Simulation summary

## BInP2 (#156)
PET-OMat-S (machine-learned potential) results
cell volume per atom: 18.1 Å³ per atom

## Al3GeNi5Zn (#160)
r²SCAN results
cell volume per atom: 11.8 Å³ per atom

## Al12NbTiW2 (#47)
HSE06 results
cell volume per atom: 15.2 Å³ per atom

## F6MnZn2 (#87)
r²SCAN+U results
cell volume per atom: 13.3 Å³ per atom

## Bi2PtO6 (Pca21)
r²SCAN+rVV10 results
cell volume per atom: 12.4 Å³ per atom

## La6AsP2S3 (C2/m)
r²SCAN+rVV10 results
cell volume per atom: 26.8 Å³ per atom

## Sc2Ti3N4 (P-3m1), +1% biaxial strain in the (0001) plane
optPBE-vdW results
cell volume per atom: 11.6 Å³ per atom

## ZrMn6GaSn5 (P-6m2)
r²SCAN results
cell volume per atom: 18.1 Å³ per atom

## La3P2 (#166)
r²SCAN+rVV10 results
cell volume per atom: 31.4 Å³ per atom

## AlCu2Mg6 (#71)
r²SCAN results
cell volume per atom: 19.0 Å³ per atom

## Ni2Rh2Ti3 (#12)
r²SCAN results
cell volume per atom: 13.7 Å³ per atom

## CoRh2GeO6 (R3)
r²SCAN+U results
cell volume per atom: 10.2 Å³ per atom

## indium sesquioxide (#12), spin polarization neglected
r²SCAN results
cell volume per atom: 13.2 Å³ per atom
expt.: In2O3 (R-3c): volume 12.61 Å³/atom (diffraction)

## Nb2O6SrTi2 (#123)
r²SCAN results
cell volume per atom: 12.2 Å³ per atom

## O8P2PtRb (#147)
r²SCAN results
cell volume per atom: 14.3 Å³ per atom

## Ir3La2P4Pt (#115)
r²SCAN results
cell volume per atom: 17.3 Å³ per atom